r2SCAN gives AgBiCr4O14 (I4, tetragonal) a bulk modulus (K) of 56.7 GPa.
r2SCAN+rVV10 gives Zn3In2Te6 (R3) a bulk modulus (K) of 37.2 GPa.
r2SCAN predicts that Sc(H2PO4)3 (R3c, rhombohedral) has a bulk modulus (K) of 50.2 GPa.
r2SCAN+rVV10 gives La4CoBi2 (I4/mmm, tetragonal) a bulk modulus (K) of 55.6 GPa.
r2SCAN gives Zr2Se (P4/nmm, tetragonal) a bulk modulus (K) of 86.2 GPa.
r2SCAN gives La2Si3O9 (P63/m, hexagonal) a bulk modulus (K) of 59.8 GPa.
r2SCAN predicts that Ag3CuS2 (I41/amd) has a bulk modulus (K) of 33.7 GPa.
r2SCAN predicts that Ba5La3Ga4O16 (P1) has a bulk modulus (K) of 85.3 GPa.
r2SCAN gives Cu3O2(SeO4) (Cmc21, orthorhombic) a bulk modulus (K) of 61.9 GPa.
r2SCAN gives pure-silica chabazite (SiO2) a bulk modulus (K) of 63.5 GPa. Experimentally, SiO2 (amorphous, fused silica) has a bulk modulus of 38 GPa.
r2SCAN+rVV10 predicts that Y2GaTe (Cmcm) has a bulk modulus (K) of 68.8 GPa.
r2SCAN predicts that Ca19In8N7 (Fm-3m, cubic) has a bulk modulus (K) of 51.2 GPa.
r2SCAN predicts that CuInMo2O8 (C2/c, monoclinic) has a bulk modulus (K) of 129 GPa.
r2SCAN predicts that K2Ca3Si3O10 (C2/c, monoclinic) has a bulk modulus (K) of 78.8 GPa.
r2SCAN predicts that SrPd2S3 (P41212, tetragonal) has a bulk modulus (K) of 48.9 GPa.
r2SCAN predicts that Zn3Ti2O7 (Cmc21, orthorhombic) has a bulk modulus (K) of 169 GPa.
r2SCAN predicts that Sr3YMg4 (P4/mmm, tetragonal) has a bulk modulus (K) of 24.5 GPa.
r2SCAN gives Sc3SiSe (P21/m, monoclinic) a bulk modulus (K) of 71.2 GPa.
r2SCAN predicts that Ce4O4Se3 (C2/m, monoclinic) has a bulk modulus (K) of 80.2 GPa.
r2SCAN+rVV10 gives C13H10Cl2O3S (P-1, triclinic) a bulk modulus (K) of 11.3 GPa.
r2SCAN predicts that Ca7In3O2 (Cmmm, orthorhombic) has a bulk modulus (K) of 50.2 GPa.
r2SCAN gives Ti12NiZn3 (P4/mmm, tetragonal) a bulk modulus (K) of 111 GPa.
r2SCAN+rVV10 predicts that Cs2BaTa6O3Br15 (P-31c) has a bulk modulus (K) of 24.3 GPa.
r2SCAN gives NbNiPd6 (Fmmm, orthorhombic) a bulk modulus (K) of 194 GPa.
r2SCAN+rVV10 predicts that La8PdAs3Te4 (R-3m, rhombohedral) has a bulk modulus (K) of 62.9 GPa.
r2SCAN+U gives Mn3NbO8 (Cc, monoclinic) a bulk modulus (K) of 128 GPa.
r2SCAN gives Gd2S3-type Sc2O3 a bulk modulus (K) of 175 GPa. When Sc2O3 (Ia-3) is measured, the bulk modulus is 189 GPa (powder, equation of state).